compound & symmetry & case & theory & result & measured \\
\hline
Br2 Cs6 I2 Te1 & No. 12 & - & r²SCAN+rVV10 & 5p orbital population per Cs atom (occupied states) 6.0; VBM-referenced center of mass of the occupied Cs 5p partial DOS -8.73 eV; 5s orbital population per Te atom (occupied states) 1.8; VBM-referenced center of mass of the occupied Te 5s partial DOS -8.55 eV; 5p orbital population per Te atom (occupied states) 5.4; VBM-referenced center of mass of the occupied Te 5p partial DOS -0.05 eV & - \\
Ba7BiTe5 & Cmcm & - & r²SCAN+rVV10 & total m_s (with SOC) 0.92 μB per formula unit & - \\
La3Rh7Au2 & R-3m & - & HSE & theoretical E_g 0.00 eV & - \\
F6 Pt1 Rb1 & No. 166 & - & r²SCAN & average volume per atom 16.0 A^3/atom & - \\
Ba1 F1 Ga1 O4 Sr2 & No. 140 & V(F) & r²SCAN with HSE06 band edges & trap level E_t − E_v (0/+) 3.64 eV; trap depth E_c − E_t (0/+) 2.09 eV; trap level E_t − E_v (-/0) 5.06 eV; trap depth E_c − E_t (-/0) 0.67 eV & - \\
Ba2 Cu1 Ir1 O6 & No. 139 & - & r²SCAN+U & closest Ir–O contact distance 1.92 Å; closest Cu–O contact distance 1.99 Å; closest Ba–O contact distance 2.79 Å & - \\
Ge1 Sc2 Te4 & No. 166 & (0001) biaxial strain, ε = +1% & Hartree-Fock & theoretical minimum direct band gap 5.862 eV & - \\
P2 Sc3 Se2 & No. 12 & - & r²SCAN & wavenumber of the lowest-lying optical phonon at the Brillouin zone centre (negative if imaginary) 100.8 cm^-1 & - \\
strontium peroxide & No. 205 & - & TM & average volume per atom 16.0 A^3/atom & SrO2 (I4/mmm): volume = 13.76 Å³/atom (diffraction) \\
Cr1 Ga1 O6 Ru1 & No. 102 & - & r²SCAN+U & magnetic moment per atom 0.00 μB per atom & - \\
B4 V3 & No. 71 & - & r²SCAN & DOS(E_F) 0.38 per eV per atom & - \\
Co1 N2 O8 Sr2 & No. 12 & - & r²SCAN & a-axis lattice constant 11.43 Å; length of lattice vector b 4.860 Å; lattice parameter c 6.283 Å; ρ 3.819 g/cm^3; mean NN distance 1.605 Å; lattice angle β of the conventional cell 103.5 degrees & - \\